Calculations on monoclinic SnAg3F7 (space group Cm) with DFT (r2SCAN) yield a Pugh's ductility index (B/G) of 6.19, a speed of sound (longitudinal) of 3.48 km s⁻¹, a speed of sound (transverse waves) of 1.27 km s⁻¹, a Debye velocity of 1.44 km s⁻¹, a θ_Debye of 177 K and an amorphous limit of the lattice thermal conductivity of 0.57 W/m·K.
With DFT (r2SCAN), we obtain for tetragonal SnPtNi2 (space group P4/mmm) (remark: metallic, and in good metals electrons carry most of the heat) a Pugh's ductility index (B/G) of 2.36, a speed of sound (longitudinal) of 4.90 km s⁻¹, a speed of sound (transverse waves) of 2.55 km s⁻¹, a Debye velocity of 2.85 km s⁻¹, a θ_Debye of 354 K and an amorphous limit of the lattice thermal conductivity of 0.96 W/m·K.
Calculations on fluorine incorporated on the tellurium sublattice in rhombohedral MgGeTe2 (space group R-3m) (at the allowed chemical potentials that minimize its formation energy) with r2SCAN+rVV10 with HSE06 band edges yield a formation energy (charge +1, Fermi level at VBM) of 1.12 eV and a formation energy (charge 0, Fermi level at VBM) of 1.75 eV.
Calculations on tetragonal NbN (niobium(III) nitride) (space group I41md) with DFT (r2SCAN) yield a hydrostatic pressure coefficient of the energy gap of -3.8 meV/GPa, a computed hydrostatic deformation potential of the gap (dE_g/dlnV) of 1.27 eV, a computed dE_g^dir/d ln V of -0.58 eV and a bulk modulus B of 331 GPa. Measurements on NbN (hexagonal epsilon, P63/mmc) find a bulk modulus of 373 GPa (ceramic, 300 K, ultrasonic measurements).
Calculations on monoclinic Cs3Ga2As3O12 (space group Cm) with DFT (r2SCAN) yield a formation energy per atom of -1.80 eV/atom.
With DFT (r2SCAN), we obtain for SrMg2Ni (space group Cmcm) an elastic stiffness constant C44 of 19.8 GPa, an elastic stiffness constant C55 of 22.3 GPa and an elastic stiffness constant C66 of 25.7 GPa.
With DFT (LDA), we obtain for rhombohedral TlSbF6 (thallium(I) hexafluoroantimonate) (space group R-3) a cell volume per atom of 14.3 Å3/atom.
Calculations on Bi2Te3 (space group C2/m) with r2SCAN+rVV10 yield a DOS effective mass md* of the conduction band of 0.30 m_e, a conduction-band effective DOS at 300 K of 4.2e+18 cm^-3, an E_CB2 − E_CB1 of 0.85 eV, a valence-band hole effective mass of 0.40 m_e, a hole density-of-states effective mass of 1.4 m_e and an effective valence band density of states (300 K) of 3.9e+19 cm^-3. Measurements on Bi2Te3 (R-3m) find a hole mass of 0.2 m_e (300 K).
With DFT (r2SCAN), we obtain for monoclinic Ca2SbO2Se2 (space group C2/m) an average Ca Bader charge of 1.56 e, an average Sb Bader charge of 1.66 e, an average O Bader charge of -1.38 e and an average Se Bader charge of -1.01 e.
With PET-OMat-S+D3(BJ) (machine-learned potential), we obtain for tetragonal SnAlAgS4 (space group I-4) (remark: without LO-TO splitting) a top zone-centre optical mode of 443 1/cm.
With DFT (r2SCAN), we obtain for monoclinic MoSrBa2O6 (space group P21/c) a nearest-neighbour Mo–O distance of 1.93 Å, a nearest-neighbour Sr–O distance of 2.43 Å and a nearest-neighbour Ba–O distance of 2.69 Å.
Calculations on triclinic C19H12ClF3O3 (space group P-1) with r2SCAN+rVV10 shifted to the HSE06 gap yield a static refractive index n(0) of 1.83, an electronic part of the relative permittivity (εel) of 3.35, a 589 nm refractive index of 1.95, a double refraction at long wavelengths of 0.597, a double refraction for 589 nm light of 0.778 and an Abbe number of 6.4.
With DFT (r2SCAN), we obtain for tetragonal Zn2Ru2SrC (space group P4/mmm) (remark: metallic, and in good metals electrons carry most of the heat) a Pugh's ductility index (B/G) of 1.73, a speed of sound (longitudinal) of 5.51 km s⁻¹, a speed of sound (transverse waves) of 3.15 km s⁻¹, a Debye velocity of 3.50 km s⁻¹, a θ_Debye of 414 K and an amorphous limit of the lattice thermal conductivity of 1.0 W/m·K.
With DFT (r2SCAN), we obtain for beta-Al2Ca3N4 (600 K) a force from third-order IFCs as % of that from second-order IFCs at classical thermal displacements of 19, a percentage contribution of four-phonon processes to the scattering of heat-carrying phonons of 16 and a coherences' conductivity κC as a percentage of total lattice thermal conductivity of 27.
Calculations on triclinic TaCsOBrCl3 (space group P1) with TPSS (remark: doubtful) yield a hole effective mass (harmonic mean over directions) of 2.088 m_e.
Calculations on monoclinic CdK4AsP (space group Cm) with DFT (r2SCAN) yield a formation energy per atom of -0.45 eV/atom.
With DFT (r2SCAN), we obtain for cubic Al12PdSc4 (space group Im-3m) an unscreened intraband plasma energy of 2.89 eV, a lowest bulk plasmon energy of 15.59 eV, a plasmonic FOM (−Re ε/Im ε) at 633 nm of 0.09, a solar-weighted absorptance of an optically thick sample of 38 %, a daylight transmission at 10 nm thickness of 18 % and an absorptive part ε2 of the interband dielectric function averaged from 800 to 2500 nm of 46.
Calculations on tetragonal Al3Cu2Mn (space group P4/mmm) with DFT (r2SCAN) yield a Re(ε) at 633 nm of -5.0 and an imaginary part of the dielectric function at 633 nm of 26.
Calculations on rhombohedral Rh6CaSe8 (space group R-3) with DFT (r2SCAN) yield an interband part of Im ε(ω) at a photon energy of 3 eV of 11 and an interband part of Im ε(ω) at a photon energy of 5 eV of 5.6.
Calculations on orthorhombic ZnIrFe (space group Imm2) with DFT (r2SCAN) yield a DOS(EF) of 0.61 per eV per atom.
With r2SCAN+U, we obtain for orthorhombic MoBiO4 (space group Pnc2) a Néel temperature TN of 21 K, a mean-field estimate of the ordering temperature of 30 K and a Weiss temperature of 5.6 K.
Calculations on the scandium–hydrogen complex (Sc_{Zr}–H_{i}) in monoclinic zirconium(IV) oxide with hybrid DFT (HSE06) yield a complex binding energy (positive means attraction) for (Sc_{Zr}-H_{i})[+] formed from Sc_{Zr}[0] + H_{i}[+] of 0.25 eV, a complex binding energy (positive means attraction) for (Sc_{Zr}-H_{i})[0] formed from Sc_{Zr}[−] + H_{i}[+] of 0.44 eV and a complex binding energy (positive means attraction) for (Sc_{Zr}-H_{i})[2−] formed from Sc_{Zr}[−] + H_{i}[−] of -0.09 eV.
With r2SCAN+rVV10 with HSE06 band edges, we obtain for monoclinic Bi2In4S9 (001) on rhombohedral BiAlO3 (11-20) a valence band lineup (Bi2In4S9 measured from BiAlO3) of 0.84 eV.
Calculations on hexagonal CeLaH2I4 (space group P-6m2) with r2SCAN+rVV10 yield a saturation magnetisation μ_0M_s of 0.049 T.